First-principles data

| compound | symmetry | case | measured | functional | electronic specific-heat coefficient γ [mJ/(mol K²)] |
|---|---|---|---|---|---|
| MoGeO2 | C2/m | - | - | PBEsol+DMFT | 3.080 |
| WNiRh | C2/m | 2 + 2 superlattice | - | PBEsol+DMFT | 5.499 |
| Fe5BGe2 | I4/mcm, No. 140 | (100) in-plane biaxial strain of +1% | - | PBEsol+DMFT | 78.896 |
| Nb2GaC MAX phase | P63/mmc | - | - | PBEsol+DMFT | 4.696 |
| GaPdZrMg | F-43m, No. 216 | - | - | PBEsol+DMFT | 3.696 |
| TiZrN2 | P-6m2, No. 187 | - | - | PBEsol+DMFT | 3.132 |
| MnBa2N3 | P-1, No. 2 | in the Ca2MnN3 lattice | - | PBEsol+DMFT | 3.894 |
| InFe2Ti(110) surface | P4/mmm, No. 123 | 6.4 Å thick | - | PBEsol+DMFT | 46.68 |
| SnNb2(001) surface | I4/mmm, No. 139 | 4.5 Å thick | - | PBEsol+DMFT | 9.573 |
| Ti2CN | P6_3/mmc, No. 194 | - | - | PBEsol+DMFT | 4.352 |
| CoVGe2 | P4/nmm, No. 129 | - | - | PBEsol+DMFT | 10.200 |
| Zr2Ta3Fe | R-3m | - | - | PBEsol+DMFT | 13.698 |
| In4AuNi | P4/mmm, No. 123 | - | - | PBEsol+DMFT | 5.520 |
| ZrVCN | P4mm, No. 99 | - | - | PBEsol+DMFT | 9.568 |
| InNi3 | P6_3/mmc, No. 194 | -0.8% uniaxial strain parallel to [0001] | InNi3 (P63/mmc): Sommerfeld coefficient = 51.6 mJ/(mol K²) (with the phonons' share taken from Ni₃Sn, at a low temperature, from the heat capacity, on a sintered polycrystal) | PBEsol+DMFT | 28.312 |
| Co6BGe2 | P-62m | - | - | PBEsol+DMFT | 67.653 |